DFT results

[r²SCAN] W₂CoP₃ (space group R3̄m): net magnetization = 0.00 Bohr magnetons per atom
[r2SCAN+rVV10] PtPb₃Bi (space group P4₂/mnm): ρ_calc = 12.60 g/cm^3, energy above the lowest-energy combination of other phases = 4 meV/atom, crystal binding energy relative to isolated atoms = 3.75 eV atom⁻¹, DOS at E_F = 0.39 per eV per atom
[r²SCAN] ThTi₂N₄ (space group Pm): V/N = 13.1 Å³ per atom
[r2SCAN+rVV10] Cu2ZnTcO6 (space group P1): maximum magnetic moment on an individual atom = 0.59 μ_B, μ_0M_s = 0.11 T, abs((N_↑ − N_↓)/(N_↑ + N_↓)) at E_F = 100 %
[r2SCAN+rVV10] LiMg₃S₂Br₃ (space group P3m1), spin polarization neglected: ρ_calc = 3.27 g/cm^3, crystal binding energy relative to isolated atoms = 3.60 eV atom⁻¹
[r2SCAN+U] Mn₃Fe₂SiO₈ (space group P3m1): ρ_calc = 4.52 g/cm^3
[r²SCAN] KOsO3 (space group Pm-3m): net magnetization = 0.00 Bohr magnetons per atom
[r2SCAN+rVV10] Cs2S2O6 (space group P63mc): ρ_calc = 3.68 g/cm^3, energy above the lowest-energy combination of other phases = 21 meV/atom, crystal binding energy relative to isolated atoms = 4.31 eV atom⁻¹; vs measured: Cs2S2O6 (hexagonal K1_2, P6322): density = 3.49 g/cm³
[r2SCAN+rVV10] cubic CaGeO₃ perovskite (space group Pm3̄m): ρ_calc = 5.17 g/cm^3, energy above the lowest-energy combination of other phases = 94 meV/atom, crystal binding energy relative to isolated atoms = 5.47 eV atom⁻¹; vs measured: CaGeO3 (perovskite, Pnma): density = 5.17 g/cm³
[a learned potential, quasi-harmonic to first order, on a structure that the potential relaxed and DFT didn't] Tb₂RuIn (space group Fm3̄m): MLIP-predicted c-axis CTE at 300 K = 10.6 10⁻⁶/K
[r²SCAN] Sr₅TlAl₅ (space group P6̄m2): V/N = 29.2 Å³ per atom
[G0W0 from r2SCAN (with r2SCAN's spin-orbit coupling added)] Sr₂AsCl (space group R3̄m): calculated lowest direct G₀W₀ quasiparticle gap including SOC = 2.49 eV, calculated energy of the minimum direct gap above E_g in G₀W₀ with SO coupling = 0.00 eV
[r2SCAN+rVV10] Rb₂CuRhCl₆ (space group Fm3̄m): ρ_calc = 4.03 g/cm^3, crystal binding energy relative to isolated atoms = 3.41 eV atom⁻¹
[DD-r2SCANH with spin-orbit coupling] tausonite (SrTiO₃): calculated band gap = 3.73 eV; vs measured: band gap = 3.3 eV (cubic perovskite, indirect, approximate)
[r²SCAN] NaBi3O4I2 (space group Amm2): V/N = 21.6 Å³ per atom
[vdW-DF-cx] beta-tin Si: V/N = 15.5 Å³ per atom; vs measured: Si (Fd-3m): volume = 20.02 Å³/atom (298 K, diffraction)
[PBEsol] cubic BAs (space group F4̄3m): G_Hill = 129.0 GPa, E_VRH = 296.3 GPa, C11 = 277.8 GPa, C12 = 71.67 GPa, C44 = 150.0 GPa; vs measured: shear modulus = 128 GPa (zincblende, single crystal, averaged), Young's modulus = 388 GPa (cubic, single crystal), C11 = 285 GPa (zinc blende, single crystal, surface acoustic waves and picosecond ultrasonics), C12 = 79.5 GPa (zinc blende, single crystal, from C11 and literature bulk modulus), C44 = 149 GPa (zinc blende, single crystal, 300 K, picosecond ultrasonics with literature bulk modulus)
[PBE+D3(BJ)] CdZnS2 (space group P-4m2): lowest Γ-point phonon frequency excluding acoustic modes (imaginary reported as negative) = 49.64 cm^-1
[PBE] ReIr₃ (space group P6₃/mmc): V/N = 14.5 Å³ per atom
[r2SCAN+U] Li₇Fe₆O₁₃ (space group R3̄): ρ_calc = 4.23 g/cm^3, energy above the lowest-energy combination of other phases = 52 meV/atom
[PBEsol] HfZr₂C₃ (space group P3̄m1), same cell size and shape as HfTa₂C₃: ρλ along the c-axis = 27.43 10⁻¹⁶ Ω m²
[r²SCAN] CsHg₂ (space group Imma): hyperbolic bandwidth = 0.00 eV, chroma = 18, L* value = 53, color coordinate a* = 2, b* = -18, lowest of the three principal plasma energies = 2.49 eV
[r2SCAN+U+rVV10] K₃MnThCl₉ (space group R3̄) (remark: the magnetic order is undecided): net magnetization = 0.00 Bohr magnetons per atom
[r²SCAN] YNiPt₂ (space group R3̄m): V/N = 17.0 Å³ per atom